Formula	Space group	System	Theory	Remark	Result	lab value
CsCl-type PdCa	Pm-3m, no. 221	-	DFT-PBE	-	DOS within ~0.2 eV of EF 0.390 states/eV per atom; Fermi-surface average of vF 6.523 10⁵ m/s; G_VRH 20.85 GPa; Young's modulus (Voigt–Reuss–Hill average) 55.59 GPa; c11 74.93 GPa; c12 45.63 GPa	-
tetragonal Cd2SrGe2	I4/mmm, no. 139	-	PET-OMAD-S (machine-learned potential)	-	cell volume per atom 23.2 Å³/atom	volume = 24.18 Å³/atom (diffraction)
zinc-blende CdSe	F-43m	-	DFT-PBEsol	-	hole conductivity effective mass (directional harmonic mean) 0.124 m0; G_VRH 15.35 GPa; Young's modulus (Voigt–Reuss–Hill average) 41.95 GPa; c11 63.83 GPa; c12 46.39 GPa	CdSe (F-43m): Young's modulus = 53 GPa (film, on GaSb (211)B substrate, nanoindentation); CdSe (P63mc): hole mass = 0.6 m_e (density-of-states), shear modulus = 15.29 GPa (polycrystal, 295 K, from pulse-echo speeds of sound)
TaGa3	I4/mmm	wavelength: 633, thickness: 10	DFT-PBE	-	CIELAB b* -5; chroma C* 5; total solar absorptance of a smooth, flat surface 44 %; visible light transmittance of a 10 nm thick film 10 %; bandwidth of hyperbolic dispersion 0.00 eV	-
trigonal HfSiC2	P3m1, no. 156	-	TPSS	-	formation enthalpy -0.15 eV per atom	-
orthorhombic AuCuH2S2	Cmme, no. 67	-	hybrid DFT (HSE06)	-	computed bandgap 2.24 eV	-
cubic lithium	Fm-3m, no. 225	-	DFT-PBE	-	cell volume per atom 20.2 Å³/atom	volume = 21.35 Å³/atom (diffraction)
monoclinic TaTiGe2Si2	C2, no. 5	(100) facet, thickness t = 6.4 Å	DFT-PBEsol	-	DOS within ~0.2 eV of EF 0.552 states/eV per atom	-
rhombohedral FeK2IO6	R-3m, no. 166	-	r²SCAN+U	-	calculated density 4.41 g cm⁻³	-
hexagonal diamond Si	P63/mmc	+2.4% uniaxial strain along [11-20]	hybrid DFT (HSE06)	doubtful: the step to a band edge, which was taken from another method's bands, may not hold here	computed direct gap Eg,dir 1.376 eV	unstrained Si (Fd-3m): smallest direct gap = 3.4 eV (298 K, at Γ)
orthorhombic Re2EuB6	Immm, no. 71	-	DFT-PBE	-	rigidity modulus 147 GPa; Young modulus 369 GPa	-
hexagonal AlSrSi	P-6m2, no. 187	-	DFT (r2SCAN)	-	formation enthalpy -0.47 eV per atom	-
orthorhombic Y3O4Cl	Cmcm, no. 63	-	hybrid DFT (HSE06)	-	computed minimum direct energy gap 5.70 eV	-
tetragonal PdHf2	I4/mmm, no. 139	-	DFT (r2SCAN)	without LO-TO splitting	highest Γ-point phonon frequency 174 cm⁻¹	-
tetragonal WGeSi	I4mm, no. 107	-	DFT (r2SCAN)	-	cell volume per atom 14.2 Å³/atom	-
trigonal CrLiS2	P-3m1, no. 164	-	DFT (r2SCAN)	-	formation enthalpy -1.30 eV per atom	-